C15 HfCo2 (Fd-3m) by DFT-r2SCAN => E_above_hull 22 meV/atom, cohesive energy 5.55 eV per atom, DOS at EF 0.43 per eV per atom, unrenormalized Sommerfeld coefficient γ0 3.06 mJ/(mol K²), ρ 12.04 g/cm3, formation enthalpy with spin-orbit coupling -0.281 eV per atom [experiment: formation enthalpy = -118.2 kJ/mol, or -0.4084 eV/atom (298 K, direct synthesis calorimetry)]
Cs2PaNpSe4 (P2/m) by r2SCAN+rVV10 => E_above_hull 9 meV/atom, cohesive energy 4.69 eV per atom, DOS at EF 0.34 per eV per atom, unrenormalized Sommerfeld coefficient γ0 6.40 mJ/(mol K²), ρ 6.61 g/cm3, formation enthalpy with spin-orbit coupling -1.649 eV per atom
CeHO (P4/nmm) by DFT-r2SCAN => E_above_hull 0.0 meV/atom, cohesive energy 5.42 eV per atom, DOS at EF 0.13 per eV per atom, unrenormalized Sommerfeld coefficient γ0 0.93 mJ/(mol K²), ρ 5.92 g/cm3
Ba5AgZn2 (I4/mcm) by DFT-r2SCAN => E_above_hull 42 meV/atom, cohesive energy 2.14 eV per atom, DOS at EF 0.93 per eV per atom, unrenormalized Sommerfeld coefficient γ0 17.52 mJ/(mol K²), ρ 4.71 g/cm3
BaAgCd2 (Cmcm) by DFT-r2SCAN => E_above_hull 0.0 meV/atom, cohesive energy 2.08 eV per atom, DOS at EF 0.43 per eV per atom, unrenormalized Sommerfeld coefficient γ0 4.08 mJ/(mol K²), ρ 7.09 g/cm3
CsV2Cl6 (C2/m) by r2SCAN+U+rVV10 => E_above_hull 44 meV/atom, DOS at EF 0.32 per eV per atom, unrenormalized Sommerfeld coefficient γ0 6.84 mJ/(mol K²), ρ 2.78 g/cm3
Ti3RhSi3 (Cmcm) by DFT-r2SCAN => E_above_hull 51 meV/atom, cohesive energy 5.63 eV per atom, DOS at EF 0.45 per eV per atom, unrenormalized Sommerfeld coefficient γ0 7.49 mJ/(mol K²), ρ 5.32 g/cm3
V4N3 (I4/mmm) by DFT-r2SCAN => E_above_hull 93 meV/atom, cohesive energy 5.87 eV per atom, DOS at EF 0.55 per eV per atom, unrenormalized Sommerfeld coefficient γ0 9.03 mJ/(mol K²), ρ 6.16 g/cm3